Simulation summary

Q: What does r²SCAN give for Y$_2$ZnS (yttrium zinc sulfide) (Cmcm)?
A: The absolute value of the nuclear quadrupole coupling constant of sulfur is 4.00 MHz and the highest NQR transition frequency for S is 2.04 MHz.

Task: estimate the r2SCAN+rVV10 with HSE06 band edges result for Er incorporated on the Sn sublattice in SrSn2Cl6·5H2O (C2/c).
Answer: zero-phonon transition energy for hole capture by the q = -1 defect 2.93 eV, relaxation energy for hole capture in charge state -1 0.80 eV, mean phonon energy E$_{ph}$ for capture of a hole by the -1 charge state 44 meV, classical hole capture barrier from the configuration coordinate diagram (initial charge -1) 1.43 eV, luminescence peak if a centre of charge -1 captures a hole radiatively 2.13 eV and photoluminescence linewidth at 300 K for recombination of a valence-band hole with the defect in charge state -1 0.53 eV

As measured, AlAs (F-43m) at ambient pressure has a volume of 22.67 Å³/atom (diffraction).
Q: What does GGA-PBEsol give for zinc-blende AlAs (F$\bar{4}$3m) (at a pressure of 4.5 GPa)?
A: The V/N is 21.7 Å3/atom.

Q: What does r2SCAN+rVV10 with HSE06 band edges give for a Fe dopant on a Ga site (FeGa) in GaAl$_3$Sb$_4$ (gallium aluminum antimonide) (P$\bar{4}$3m)?
A: The ZPL (e⁻ capture at q = 0) is 0.60 eV, the reorganisation energy λ for electron capture by a centre of charge 0 is 0.06 eV, the peak emission energy E$_{em}$ for electron capture at charge 0 (if radiative) is 0.54 eV and the emission bandwidth at 300 K for electron capture by a center of charge 0 is 0.13 eV.